Formula  Symmetry  System  Method  Remark  Result  observed
B4MoNbTa2  Amm2, orthorhombic  -  r2SCAN  -  mean Bader basin volume V_Bader of Ta 12.6 Å³; mean Bader basin volume V_Bader of Nb 12.4 Å³; mean Bader basin volume V_Bader of Mo 13.7 Å³; mean Bader basin volume V_Bader of B 9.2 Å³  -
C10H15Cl  P-1  -  r2SCAN+rVV10  -  ΔH_f -0.17 eV/atom  -
AsBrC  R3m, rhombohedral  -  rVV10  -  volume per atom 28.5 Å³ per atom  -
MgO6Ti2V  R3, rhombohedral  at 600 K  r2SCAN+U  -  phonon thermal conductivity along the a axis 5.8 W/(m K); κ_ph ∥ b 5.8 W/(m K); κ_lat (c axis) 6.0 W/(m K)  -
NaPuSr2Te4  P2/m, monoclinic  -  r2SCAN+rVV10  -  shortest Pu–Te bond length 3.14 Å; shortest Na–Te bond length 3.19 Å; shortest Sr–Te bond length 3.28 Å  -
Ti3Pt2NiSi3  P3m1  +2% uniaxial strain along [11-20], other dimensions held  PBEsol  doubtful  average electron effective mass 1.98 m_0  -
MoRhV2  Fm-3m, cubic  -  r2SCAN+SOC  -  ΔH_f -0.25 eV/atom  -
MgPtTi  P-3m1, trigonal  -  r2SCAN  -  mean Bader basin volume V_Bader of Mg 5.8 Å³; mean Bader basin volume V_Bader of Ti 10.9 Å³; mean Bader basin volume V_Bader of Pt 33.3 Å³  -
monolayer InSe on Ti2CCl2  -  -  r2SCAN+rVV10 with HSE06 band edges  this method failed a lab check: a barrier's change between two contacts, against spectra  Schottky barrier to the conduction band 0.856 eV; Schottky barrier to the valence band 1.56 eV  -
HgMgSe2  Cm, monoclinic  -  r2SCAN+rVV10  -  mean on-site interatomic force constant (IFC) for Mg 97 N/m; mean on-site interatomic force constant (IFC) for Hg 69 N/m; mean on-site interatomic force constant (IFC) for Se 111 N/m  -
K2O18Te4U3  P-1, triclinic  -  r2SCAN  -  average electron effective mass 49.00 m_0  -
O6Sc3Y  Ia-3, cubic  hole transport  r2SCAN + spin-orbit coupling  -  thermoelectric power at room temperature and a carrier density of 1e+18 cm⁻³ 735 μV K⁻¹; thermoelectric power at room temperature and a carrier density of 1e+19 cm⁻³ 537 μV K⁻¹; thermoelectric power at room temperature and a carrier density of 1e+20 cm⁻³ 338 μV K⁻¹; thermoelectric power at room temperature and a carrier density of 1e+21 cm⁻³ 144 μV K⁻¹  -
P-1 CaGe2O5(10-1) on C2/m Y2Si2O7(110)  -  -  r2SCAN+rVV10  -  ideal work of separation (W_sep) 1.35 J/m^2; d_min (film–substrate) 1.94 Å; interface dipole (ID) 2.21 eV  -
RbKCO3  C2/c  -  r2SCAN  elastically unstable  elastic stiffness C44 -1.7 GPa; elastic stiffness C55 11.9 GPa; elastic stiffness C66 27.0 GPa; elastic stiffness C15 -10.9 GPa; elastic stiffness C25 -3.9 GPa; elastic stiffness C35 -1.4 GPa  -
O3PdSe  P2_1/m, monoclinic  F-on-O substitution, site 4f at 0.3 0.54 0.29, in equilibrium with the phases into which the crystal would decompose  r2SCAN+rVV10 with HSE06 band edges  -  formation energy (E_F = E_g/2) 1.14 eV  -
Pd(111) on MoO2(100) (tugarinovite structure)  -  -  r2SCAN+rVV10  -  separation work 1.69 J/m^2; work of adhesion (lesser of the work of separation and twice the metal surface energy) 1.69 J/m^2; θ_c 96 degrees; interfacial distance 1.96 Å  -
FeMg2NbO6  R3, rhombohedral  at 300 K  r2SCAN+U  -  lattice component of thermal conductivity (κ_l) 7.7 W/(m K); isotopically pure lattice thermal conductivity 7.8 W/(m K); phonon thermal conductivity for a grain size of 100 nm 4.9 W/(m K); lattice component of thermal diffusivity 2.6 mm²/s; C_V per unit volume 2.94 MJ/(m³ K); specific-heat-weighted anharmonic phonon linewidth in percent of frequency 1.7  -
F4HLi5  R-3m, rhombohedral  +1% biaxial strain in the (0001) plane  HSE06  -  calculated minimum direct energy gap 7.039 eV  -
Pd4Pt2Zn  C2/m  -  r2SCAN  -  reflectance at a wavelength of 450 nm 65 %; reflectance at a wavelength of 550 nm 70 %; reflectance at a wavelength of 633 nm 73 %; reflectance at a wavelength of 650 nm 74 %  -
S5Sc2Zr  C2/m, monoclinic  -  r2SCAN  -  ρ 3.13 g cm⁻³; energy relative to competing phases 21 meV per atom  -
Mg3RhCu2  P-3m1  -  r2SCAN  -  interband part of Im ε(ω) at a photon energy of 0.5 eV 66; interband part of Im ε(ω) at a photon energy of 0.75 eV 47; interband part of Im ε(ω) at a photon energy of 1 eV 21; interband part of Im ε(ω) at a photon energy of 1.25 eV 11; interband part of Im ε(ω) at a photon energy of 1.5 eV 9.5; interband part of Im ε(ω) at a photon energy of 2 eV 14  -
As2BaIn2  P2/m, monoclinic  -  r2SCAN+rVV10 and r2SCAN  -  mean longitudinal optical phonon energy 20 meV  -
Bi2(SeO4)(TeO3)2  C2/c  -  r2SCAN shifted to the HSE06 gap  -  static index of refraction (electronic only) 2.05; electronic part of the relative permittivity (ε_el) 4.20; optical constant n at 589 nm 2.10; optical anisotropy Δn in the long-wavelength limit 0.110; double refraction for 589 nm light 0.122; Abbe number 28  -
Cd2O4Pt  Pbam, orthorhombic  -  r2SCAN  -  effective hole mass parallel to a 1.1 m_0; hole effective mass along the b axis 1.2 m_0; effective mass of holes in the c direction 1.6 m_0  -
orthorhombic BeN2Si  Pna2_1, orthorhombic  vacancy on the Si sublattice, in the growth that favours it most  r2SCAN with HSE06 band edges  -  E_f(q = +4, E_F = E_VBM) 2.23 eV; E_f(q = +3, E_F = E_VBM) 2.88 eV; E_f(q = +2, E_F = E_VBM) 3.86 eV; E_f(q = +1, E_F = E_VBM) 6.33 eV; E_f(q = -3, E_F = E_VBM) 17.22 eV; E_f(q = -4, E_F = E_VBM) 21.77 eV  -
MgPd5In2  I4/mmm  -  r2SCAN  -  small-sphere absorption in water over the 400–700 nm range 27 μm²/μm³; small-sphere absorption in water over the 700–1350 nm range 4.7 μm²/μm³  -
RbPuI4  C2/m  -  r2SCAN+rVV10  -  magnitude of the Pu spin magnetic moment with spin-orbit coupling 4.75 μ_B; total spin mag. moment incl. SO coupling 4.86 μB per formula unit  -
H3O8VY3  P2_1/m, monoclinic  -  r2SCAN+U  -  elastic stiffness C44 56.1 GPa; elastic stiffness C55 62.5 GPa; elastic stiffness C66 43.6 GPa; elastic stiffness C15 -1.0 GPa; elastic stiffness C25 1.2 GPa; elastic stiffness C35 2.1 GPa  -
Ba4S3Se  Cmmm, orthorhombic  vanadium-on-Ba substitution, site 4j at 0 0.25 0.5  r2SCAN+rVV10 with HSE06 band edges  -  zero-phonon line for hole capture in charge state 0 1.75 eV; lattice relaxation energy for hole capture by the 0 charge state 0.92 eV; avg. phonon energy (h⁺ capture at q = 0) 22 meV; lower bound on the Huang–Rhys factor S for hole capture in charge state 0 41.7; ΔE_b (classical, nonradiative hole capture, q = 0) 0.19 eV; photoluminescence peak energy for radiative recombination of a valence-band hole with the defect in charge state 0 0.83 eV  -
CrMnO6Y2  P2_1/c, monoclinic  -  r2SCAN+U  -  root mean square displacement (RMSD) of Cr along the crystallographic a axis at 298 K 0.054 Å; rms displacement u_rms of Cr along [010] at T = 298 K 0.055 Å; √⟨u_c²⟩ of Cr at 298 K 0.056 Å; root mean square displacement (RMSD) of O along the crystallographic a axis at 298 K 0.075 Å; rms displacement u_rms of O along [010] at T = 298 K 0.072 Å; √⟨u_c²⟩ of O at 298 K 0.073 Å  -
Ir4Sc4Y5  I4/m, tetragonal  -  r2SCAN  -  B_0 88 GPa  -
powellite (CaMoO4)  -  -  r2SCAN  -  volume per atom 13.0 Å³ per atom  volume 12.99 Å³/atom (298 K, diffraction)